DFT results

r2SCAN+rVV10 predicts that EuLuO2(OH)2 (space group P21/m) has a theoretical density of 7.47 g/cm3, an energy relative to competing phases of 7 meV per atom and a cohesive energy of 5.55 eV per atom.

r²SCAN predicts that orthorhombic MnAs8Te (space group Cmc2_1) has a V/N of 26 A^3/atom.

HSE06 gives trigonal InGaSb2(11-20) (space group P3m1) (film thickness 4.5 Å) a surface ionisation energy of 5.5 eV.

r²SCAN predicts that tetragonal MgRhAu (space group P4/nmm) has a theoretical density of 11.19 g/cm3, an energy relative to competing phases of 98 meV per atom, a cohesive energy of 3.85 eV per atom and a DOS at E_F of 0.36 per eV per atom.

the study of a defect in HSE06 (on r2SCAN+rVV10's structures) predicts that P on S's site in LiCu3SiS4 (space group Pnma) has a defect acceptor ionization energy E_A − E_V calculated with HSE06 of 0.39 eV and a depth of the deepest CTL from the closest band edge (HSE06 hybrid functional) of 0.39 eV.

PBEsol+DMFT at 600 K with a fixed double counting gives orthorhombic ReMnSi (space group Pnma) (double counting: fixed, kelvin: 600) a minimum of the magnetic-ion character at the VBM and at the CBM (DMFT, 0 if gapless or if the gap is set by a wide band) of 0.0 %.

HSE06 gives Hg3ZrTe2Br6 (space group P-3m1) a calculated minimum direct energy gap of 3.31 eV.

r²SCAN predicts that tetragonal Na3Mg3As2P (space group P4/nmm) has a theoretical density of 2.67 g/cm3, an energy relative to competing phases of 1 meV per atom and a cohesive energy of 2.73 eV per atom.

SevenNet-0 (machine-learned potential) predicts that B2 CuZn (under biaxial strain of +2% in the (111) plane) has a lowest optical phonon frequency at Γ (imaginary shown as negative) of 163.0 cm⁻¹.

r²SCAN predicts that rhombohedral HfFeCo4Sn2 (space group R-3m) has a magnetic moment per atom of 1.0 Bohr magnetons per atom.

rev-vdW-DF2 gives Sn7ZnO8 (space group Cm) (+2% uniaxial strain along [100]) a calculated min. direct gap of 0.569 eV.

r2SCAN+rVV10 predicts that LaCl (space group P63/mmc) has a theoretical density of 5.79 g/cm3 and an energy relative to competing phases of -41 meV per atom.

GGA-PBEsol predicts that hexagonal Ir6PtB3 (space group P-6m2) has an E_f of -0.2 eV per atom.

r2SCAN+rVV10 predicts that rhombohedral PbAuI3 (space group R-3) has a magnetic moment per atom of 0.0 Bohr magnetons per atom.

r2SCAN+U predicts that triclinic LiNi2CrO4 (space group P-1) has a V/N of 9 A^3/atom.

r²SCAN gives orthorhombic Ni4Si3 (space group Immm) a V/N of 11 A^3/atom.

PBEsol+DMFT at 600 K with a fixed double counting, paramagnetic gives tetragonal Fe3Ir3Ga2 (space group P4/mmm) (double counting: fixed, kelvin: 600) an E_g (DMFT, paramagnetic) of 0.0 eV, a largest persistent on-site moment along one axis in the paramagnetic DMFT solution of 2.6 μB and a largest instantaneous local magnetic moment along one axis from DMFT of 2.80 μB.

r2SCAN+rVV10 predicts that BaMnSbF (space group P4/nmm) has a V/N of 24 A^3/atom.

r²SCAN predicts that orthorhombic VCr2B2 (space group Pmma) has a theoretical density of 6.24 g/cm3, an energy relative to competing phases of 84 meV per atom, a cohesive energy of 5.26 eV per atom and a DOS at E_F of 0.34 per eV per atom.

GGA-PBEsol predicts that hexagonal NdCuO2 (space group P6_3/mmc) has a high-frequency dielectric constant of 5.07, a minimum optical phonon frequency at q = 0 of 18 cm⁻¹ and a highest optical phonon frequency for q → 0 including the nonanalytic term of 719 cm⁻¹.

PET-OMat-S (machine-learned potential) gives ZnSiN2 (space group P3m1) (+1% biaxial strain in the (0001) plane) a V/N of 11 A^3/atom.

r2SCAN gives a crystal of GaSb with germanium doping of 10^19.7 per cm³, thermally annealed at 375 °C following 700 °C growth at anion share 0.5 under hydrogen at 10^−2.5 bar a log10 of the free hole concentration p in cm⁻³ of 19.71, a decimal logarithm of the compensation charge density in cm⁻³ of 16.02, a log₁₀(solubility/cm⁻³) of 20.50 and a supersaturation of the dopant of -0.396 eV.

r²SCAN gives rhombohedral arsenious acid (space group R-3) a calculated minimum direct energy gap of 4.78 eV.

r²SCAN gives cubic LiSi8 (space group P-43m) an E_f of 0.1 eV per atom.

r2SCAN+rVV10 predicts that YScSe3 (space group Fdd2) has a calculated minimum direct energy gap of 1.30 eV.

r²SCAN predicts that Ba3Sr (space group P63/mmc) has a calculated bandgap of 0.0 eV.

r2SCAN+rVV10 predicts that BaTl3InPo3 (space group Fmm2) has an E_f of -0.6 eV per atom.

r2SCAN+rVV10 gives monoclinic Ra2AlSeBr5 (space group Cc) a theoretical density of 5.03 g/cm3, an energy relative to competing phases of 86 meV per atom and a cohesive energy of 3.87 eV per atom.

r2SCAN+rVV10 predicts that orthorhombic dimanganese trioxide (space group Pbcn) has an E_f of -2.1 eV per atom. As measured, Mn2O3 (phase not stated) has a formation enthalpy of -971.6 kJ/mol, or -2.014 eV/atom (298 K).

PET-OMAD, anharmonic (SCPH), at 300 K (on a structure that the potential relaxed and DFT didn't) predicts that RbSeO2F (space group Pc) (temperature: 300) has a MLIP-based SCPH volume V at T = 300 K of 18.88 A^3/atom.

GGA-PBE predicts that orthorhombic RhPSe (space group Pca2_1) has a theoretical density of 7.04 g/cm3, an energy relative to competing phases of -104 meV per atom and a cohesive energy of 4.61 eV per atom. In experiments on RhPSe (pyrite type, P213), the density is 7.26 g/cm³ (298 K, ordered, X-ray density).

LDA gives hexagonal lanthanum monosulphide (space group P6_3/mmc) a V/N of 25 A^3/atom. Experiment gives LaS (Fm-3m) a volume of 24.24 Å³/atom (diffraction).